{"formula": "MgNiGe", "sg": "Pnma", "xc": "r2SCAN", "heat capacity C_p at 300 K [J/(mol K)]": 72.0, "specific heat capacity at 300 K [J/(g K)]": 0.463, "electronic specific heat C_el [J/(mol K)]": 0.9}
{"formula": "YCuGa", "sg": "C2/m", "xc": "r2SCAN", "energy above hull (E_hull) [meV atom⁻¹]": 23, "cohesive energy E_c [eV/atom]": 4.18, "N(E_F) [per eV per atom]": 0.46, "Sommerfeld parameter γ from the bare DOS at E_F [mJ/(mol K²)]": 3.27, "ρ_calc [g/cm3]": 6.53}
{"formula": "BaSr2Au2", "sg": "P2_1/m", "xc": "r2SCAN", "energy above hull (E_hull) [meV atom⁻¹]": 27, "cohesive energy E_c [eV/atom]": 3.15, "N(E_F) [per eV per atom]": 0.64, "Sommerfeld parameter γ from the bare DOS at E_F [mJ/(mol K²)]": 7.50, "ρ_calc [g/cm3]": 6.48, "ΔE_f with SOC [eV/atom]": -0.659}
{"formula": "CaHgSi", "sg": "Cmcm", "xc": "r2SCAN", "energy above hull (E_hull) [meV atom⁻¹]": 15, "cohesive energy E_c [eV/atom]": 2.87, "N(E_F) [per eV per atom]": 0.32, "Sommerfeld parameter γ from the bare DOS at E_F [mJ/(mol K²)]": 2.28, "ρ_calc [g/cm3]": 6.40, "ΔE_f with SOC [eV/atom]": -0.483}
{"formula": "V3SnGe5", "sg": "C2", "xc": "PBEsol+DMFT", "Sommerfeld coefficient γ [mJ/(mol K²)]": 25.794}
{"formula": "Li3MoO4", "sg": "Pc", "xc": "harmonic phonons (r2SCAN+U, with PBEsol+U's Born charges)", "first phononic bandgap edge ratio f_upper/f_lower from r2SCAN+U (1 when there is no gap)": 1.08, "zero-point vibrational energy (ZPVE) calculated with r2SCAN+U [meV atom⁻¹]": 69.8, "lattice vibrational entropy at 298 K from r²SCAN+U harmonic phonons [J/(mol K)]": 134.4, "phonon heat capacity at 298 K in the harmonic approximation (r2SCAN+U) [J/(mol K)]": 150.4, "r2SCAN+U lattice heat capacity per unit volume at 298 K in the harmonic approximation [MJ/(m³·K)]": 3.40}
{"formula": "Hf2TiRu3", "sg": "P4/mmm", "xc": "r2SCAN", "energy above hull (E_hull) [meV atom⁻¹]": 26, "cohesive energy E_c [eV/atom]": 6.88, "N(E_F) [per eV per atom]": 0.20, "Sommerfeld parameter γ from the bare DOS at E_F [mJ/(mol K²)]": 2.88, "ρ_calc [g/cm3]": 12.2, "ΔE_f with SOC [eV/atom]": -0.836}
{"formula": "NaYO2 (sodium yttrium oxide)", "sg": "C2/c", "xc": "r2SCAN", "heat capacity at constant volume (50 K) [J/(mol K)]": 10.8, "heat capacity at constant volume (100 K) [J/(mol K)]": 36.0, "heat capacity at constant volume (200 K) [J/(mol K)]": 70.0, "heat capacity at constant volume (298 K) [J/(mol K)]": 84.0, "heat capacity at constant volume (600 K) [J/(mol K)]": 95.2, "heat capacity at constant volume (1000 K) [J/(mol K)]": 98.0}
{"formula": "ScNi2Cu", "sg": "I4/mmm", "xc": "r2SCAN", "energy above hull (E_hull) [meV atom⁻¹]": 82, "cohesive energy E_c [eV/atom]": 4.59, "N(E_F) [per eV per atom]": 0.33, "Sommerfeld parameter γ from the bare DOS at E_F [mJ/(mol K²)]": 3.08, "ρ_calc [g/cm3]": 7.30}
{"formula": "Ni2AgAl3", "sg": "P2/m", "xc": "PBEsol+DMFT", "Sommerfeld coefficient γ [mJ/(mol K²)]": 3.876}
{"formula": "Hf2PdCu2", "sg": "I4/mmm", "xc": "PBEsol+DMFT", "Sommerfeld coefficient γ [mJ/(mol K²)]": 11.475}
{"formula": "Zr2Ni2Li", "sg": "P4/mbm", "xc": "PBEsol+DMFT", "Sommerfeld coefficient γ [mJ/(mol K²)]": 11.850}
{"formula": "V6ZnGa", "sg": "Amm2", "xc": "r2SCAN", "cohesive energy E_c [eV/atom]": 4.17, "N(E_F) [per eV per atom]": 0.78, "Sommerfeld parameter γ from the bare DOS at E_F [mJ/(mol K²)]": 14.64, "ρ_calc [g/cm3]": 6.78}
{"formula": "Ti2FeIr2PdAl2", "sg": "P-4m2", "case": "biaxially strained by +2% in the (001) plane", "xc": "PBEsol+DMFT", "Sommerfeld coefficient γ [mJ/(mol K²)]": 24.560}
{"formula": "ScZrPdAu", "sg": "Pmm2", "xc": "r2SCAN", "energy above hull (E_hull) [meV atom⁻¹]": 54, "cohesive energy E_c [eV/atom]": 5.03, "N(E_F) [per eV per atom]": 0.73, "Sommerfeld parameter γ from the bare DOS at E_F [mJ/(mol K²)]": 6.84, "ρ_calc [g/cm3]": 9.66, "ΔE_f with SOC [eV/atom]": -0.734}
{"formula": "Sr2CePaP4", "sg": "P2/m", "xc": "r2SCAN+rVV10", "energy above hull (E_hull) [meV atom⁻¹]": 11, "cohesive energy E_c [eV/atom]": 5.17, "N(E_F) [per eV per atom]": 0.41, "Sommerfeld parameter γ from the bare DOS at E_F [mJ/(mol K²)]": 7.68, "ρ_calc [g/cm3]": 5.27, "ΔE_f with SOC [eV/atom]": -1.516}
{"formula": "CaMg2Au2Zn2", "sg": "R-3m", "xc": "r2SCAN", "energy above hull (E_hull) [meV atom⁻¹]": 28, "cohesive energy E_c [eV/atom]": 2.68, "N(E_F) [per eV per atom]": 0.41, "Sommerfeld parameter γ from the bare DOS at E_F [mJ/(mol K²)]": 6.86, "ρ_calc [g/cm3]": 7.16, "ΔE_f with SOC [eV/atom]": -0.514}
{"formula": "TaRh", "sg": "Pmma", "xc": "PBEsol+DMFT", "Sommerfeld coefficient γ [mJ/(mol K²)]": 3.896}
{"formula": "FePd6Pt5", "sg": "Immm", "xc": "r2SCAN", "energy above hull (E_hull) [meV atom⁻¹]": 23, "cohesive energy E_c [eV/atom]": 4.91, "N(E_F) [per eV per atom]": 1.00, "Sommerfeld parameter γ from the bare DOS at E_F [mJ/(mol K²)]": 28.3, "ρ_calc [g/cm3]": 15.52, "ΔE_f with SOC [eV/atom]": -0.103}
{"formula": "Ag3Sn2Si3P6", "sg": "I-43m", "xc": "r2SCAN", "heat capacity at constant volume (50 K) [J/(mol K)]": 91, "heat capacity at constant volume (100 K) [J/(mol K)]": 175, "heat capacity at constant volume (200 K) [J/(mol K)]": 267, "heat capacity at constant volume (298 K) [J/(mol K)]": 305, "heat capacity at constant volume (600 K) [J/(mol K)]": 337, "heat capacity at constant volume (1000 K) [J/(mol K)]": 344}
{"formula": "AgAuCd2", "sg": "Fm-3m", "xc": "r2SCAN", "energy above hull (E_hull) [meV atom⁻¹]": 3, "cohesive energy E_c [eV/atom]": 2.27, "N(E_F) [per eV per atom]": 0.24, "Sommerfeld parameter γ from the bare DOS at E_F [mJ/(mol K²)]": 2.28, "ρ_calc [g/cm3]": 11.75, "ΔE_f with SOC [eV/atom]": -0.160}
{"formula": "Sr6Sb2PS", "sg": "P2_1/c", "xc": "r2SCAN+rVV10", "energy above hull (E_hull) [meV atom⁻¹]": 94, "cohesive energy E_c [eV/atom]": 3.79, "N(E_F) [per eV per atom]": 0.23, "Sommerfeld parameter γ from the bare DOS at E_F [mJ/(mol K²)]": 5.5, "ρ_calc [g/cm3]": 3.93, "ΔE_f with SOC [eV/atom]": -1.404}
{"formula": "Mg2NbN3", "sg": "P2_1/c", "xc": "r2SCAN, harmonic", "ratio of the frequencies just above and just below the lowest phonon gap in r2SCAN (1 for a gapless spectrum)": 1, "ZPVE (r²SCAN) [meV atom⁻¹]": 73.8, "lattice vibrational entropy (r2SCAN, T = 298 K) [J/(mol K)]": 93.0}
{"formula": "TaWMo2N4", "sg": "P-3m1", "case": "pressure: 12 GPa", "xc": "PBEsol+DMFT", "Sommerfeld coefficient γ [mJ/(mol K²)]": 6.736}
{"formula": "K2YPaS4", "sg": "P2/m", "xc": "r2SCAN+rVV10", "energy above hull (E_hull) [meV atom⁻¹]": 51, "cohesive energy E_c [eV/atom]": 5.12, "N(E_F) [per eV per atom]": 0.27, "Sommerfeld parameter γ from the bare DOS at E_F [mJ/(mol K²)]": 5.04, "ρ_calc [g/cm3]": 4.24, "ΔE_f with SOC [eV/atom]": -1.949}
{"formula": "Ta2NbRh3", "sg": "Pmma", "xc": "r2SCAN", "energy above hull (E_hull) [meV atom⁻¹]": 37, "cohesive energy E_c [eV/atom]": 6.92, "N(E_F) [per eV per atom]": 0.77, "Sommerfeld parameter γ from the bare DOS at E_F [mJ/(mol K²)]": 10.80, "ρ_calc [g/cm3]": 13.51, "ΔE_f with SOC [eV/atom]": -0.480}
{"formula": "ordered W0.75Mo0.25N", "sg": "Fmm2", "xc": "PBEsol+DMFT", "Sommerfeld coefficient γ [mJ/(mol K²)]": 2.428}
{"formula": "Ag4Bi3InS8", "sg": "R-3m", "xc": "r2SCAN", "energy above hull (E_hull) [meV atom⁻¹]": 28, "cohesive energy E_c [eV/atom]": 3.13, "N(E_F) [per eV per atom]": 0.04, "Sommerfeld parameter γ from the bare DOS at E_F [mJ/(mol K²)]": 1.6, "ρ_calc [g/cm3]": 6.84, "ΔE_f with SOC [eV/atom]": -0.297}
{"formula": "Pd15CuIn4", "sg": "P4/mmm", "xc": "r2SCAN", "energy above hull (E_hull) [meV atom⁻¹]": 33, "cohesive energy E_c [eV/atom]": 4.14, "N(E_F) [per eV per atom]": 0.67, "Sommerfeld parameter γ from the bare DOS at E_F [mJ/(mol K²)]": 31.8, "ρ_calc [g/cm3]": 11.27}
{"formula": "CoNi2Sn4 (110)", "sg": "C2/m", "case": "7.6-Å-thick slab", "xc": "PBEsol+DMFT", "Sommerfeld coefficient γ [mJ/(mol K²)]": 18.536}
{"formula": "Ca3Ir4Ge4", "sg": "Immm", "lab value": "Ca3Ir4Ge4 (I-43m): Sommerfeld coefficient = 25 mJ/(mol K²) (roughly, at low temperatures, from the heat capacity, on a polycrystal)", "xc": "r2SCAN", "energy above hull (E_hull) [meV atom⁻¹]": 44, "cohesive energy E_c [eV/atom]": 5.27, "N(E_F) [per eV per atom]": 0.39, "Sommerfeld parameter γ from the bare DOS at E_F [mJ/(mol K²)]": 10.1, "ρ_calc [g/cm3]": 9.10, "ΔE_f with SOC [eV/atom]": -0.684}
{"formula": "PtPdSi", "sg": "F-43m", "xc": "PBEsol+DMFT", "Sommerfeld coefficient γ [mJ/(mol K²)]": 3.210}